Simulation summary

crystal, symmetry, case, functional, remark, result, expt.
AuCuGa2O4, #187, -, MACE-MPA-0 (machine-learned potential), -, volume per atom 12 A^3/atom, -
GaN/InAlN (In fraction 0.375) heterostructure grown on ZnO(10−10), -, -, HSE06 with spin–orbit coupling, -, calculated E_g(first layer) 3.047 eV; calculated E_g(second layer) 2.913 eV, -
Sr6InCr(BO3)6, R-3, at 300 K, r2SCAN+U, -, cutoff frequency for 50% of the phonon heat transport in 100 nm grains 61 cm⁻¹; cutoff frequency for 90% of the phonon heat transport in 100 nm grains 158 cm⁻¹, -
Sc2MgGe2, #127, -, DFT-r2SCAN, -, volume per atom 19 A^3/atom, -
Ba2CaSn2, #12, -, DFT-r2SCAN, -, bulk modulus B_0 27 GPa, -
AgCu2TaSe4, #111, conduction-band electrons, HSE06 with spin–orbit coupling, -, absolute Seebeck coefficient S(T = 300 K) at doping level N = 1e+18 cm⁻³ -520 μV/K; absolute Seebeck coefficient S(T = 300 K) at doping level N = 1e+19 cm⁻³ -324 μV/K; absolute Seebeck coefficient S(T = 300 K) at doping level N = 1e+20 cm⁻³ -153 μV/K; absolute Seebeck coefficient S(T = 300 K) at doping level N = 1e+21 cm⁻³ -74 μV/K, -
NaAgI2, #166, -, DFT-r2SCAN, -, bulk modulus B_0 25 GPa, -
TlAg2GaS4, I-4, -, DFT-r2SCAN, -, average Bader volume of Tl 23.9 Å^3; average Bader volume of Ag 22.5 Å^3; average Bader volume of Ga 12.8 Å^3; average Bader volume of S 26.8 Å^3, -
CaCrTi(PO4)3, #161, -, r2SCAN+U and HSE06, signs depend on the cell's orientation, piezoelectric tensor component e15 -0.10 C/m²; piezoelectric tensor component e22 0.01 C/m²; piezoelectric tensor component e31 -0.17 C/m²; piezoelectric tensor component e33 -0.07 C/m², -
KPrO2 (0001) [R-3m]/InSb (110) [F-43m], -, -, r2SCAN+rVV10, -, W_sep 0.440 J m⁻²; minimum atom–atom distance between film and substrate 2.04 Å; interface dipole Δ -3.15 eV, -
MgRuB4, #55, -, r2SCAN+rVV10, -, ΔH_f -0.2 eV/atom, -
MnAu2Zn, #123, -, DFT-r2SCAN, -, mean Bader effective charge Q_B of Mn 0.99 e; mean Bader effective charge Q_B of Au -0.79 e; mean Bader effective charge Q_B of Zn 0.58 e, -
osmium digermanide, #12, hole-type charge carriers, HSE06 with spin–orbit coupling, -, maximum PF/τ at 300 K 14 ×10¹⁰ W/(m K² s); maximum PF/τ at 600 K 40 ×10¹⁰ W/(m K² s); maximum PF/τ at 900 K 62 ×10¹⁰ W/(m K² s), -
HgCd3Cl8, R-3m, "interstitial H, in the growth that favours it most", r2SCAN+rVV10 with HSE06 band edges, further charges may be stable, formation energy at the VBM for charge state +1 -0.80 eV; formation energy at the VBM for charge state -1 4.59 eV, -
hexagonal Sb2Te, P-3m1, -, r2SCAN with spin–orbit coupling, "The undoped crystal's own electrons and holes change the coefficient by 10 μV/K or more up to 10¹⁹ per cm³ at 300 K, up to 10²⁰ at 600 K and up to 10²⁰ at 900 K, and the second set's often at heavier doping and lower temperature too. Those values, of which some even have their sign reversed, hang on the gap, and on giving electrons and holes the same relaxation time. r2SCAN usually makes a gap too narrow", intrinsic σ/τ along the a axis at 300 K 3.9 ×10¹⁸ per Ω m s; intrinsic σ/τ along the a axis at 600 K 14 ×10¹⁸ per Ω m s; intrinsic σ/τ along the a axis at 900 K 26 ×10¹⁸ per Ω m s; undoped electrical conductivity over relaxation time along the c axis at 300 K 2.6 ×10¹⁸ per Ω m s; undoped electrical conductivity over relaxation time along the c axis at 600 K 8.1 ×10¹⁸ per Ω m s; undoped electrical conductivity over relaxation time along the c axis at 900 K 15 ×10¹⁸ per Ω m s, -
α-titanium, -, -, revTPSS, -, orientation-averaged shear modulus G 52.3 GPa; E (polycrystalline average) 137 GPa; polycrystalline Poisson's ratio ν 0.311; C11 193 GPa; C12 88.0 GPa; C13 80.2 GPa, "shear modulus 44.8 GPa (polycrystal, annealed), Young's modulus 120 GPa (typical value), Poisson's ratio 0.34 (>99% pure), C11 162.4 GPa (single crystal, 300 K), C12 92 GPa (hcp, single crystal, 298 K), C13 69 GPa (hcp alpha, single crystal, ultrasonic)"
CoPt3, #12, -, DFT-r2SCAN, -, EFG V_zz (Co) 2.61 ×10²¹ V/m²; magnitude of C_Q(Co) 26.5 MHz; highest-frequency Co NQR line 5.60 MHz, -
V3Mo, #12, -, DFT-r2SCAN, -, volume per atom 14 A^3/atom, -
Y3AuSe2, #71, -, r2SCAN+rVV10, -, D(E_F) with spin-orbit interaction 0.71 per eV per atom, -
Rb2PaNp3O12, P1, -, DFT-r2SCAN, -, distance to the convex hull 53 meV atom⁻¹; crystal binding energy relative to isolated atoms 6.16 eV/atom; calculated density 6.09 g/cm^3; DFT+SOC formation energy -3.143 eV/atom, -
ScMo, P4/nmm, -, DFT-r2SCAN, -, "absorption cross section per particle volume (C_abs/V) for a small sphere immersed in water, 400 to 700 nm 12 μm²/μm³; absorption cross section per particle volume (C_abs/V) for a small sphere immersed in water, 700 to 1350 nm 4.4 μm²/μm³", -
La3Pd7Cu2, #166, -, DFT-r2SCAN, -, 5d-projected local density of states at the Fermi level per eV per lanthanum atom 0.72; 4f-projected local density of states at the Fermi level per eV per lanthanum atom 0.085; 4d-projected local density of states at the Fermi level per eV per palladium atom 0.18; 3d-projected local density of states at the Fermi level per eV per copper atom 0.10, -
HfZrO, #65, (1 1 0) slab, DFT-r2SCAN, -, work function φ 4.0 eV, -
Rb3Ag2GaS4, #14, -, DFT-HSE06, -, calculated band gap 3.0 eV, -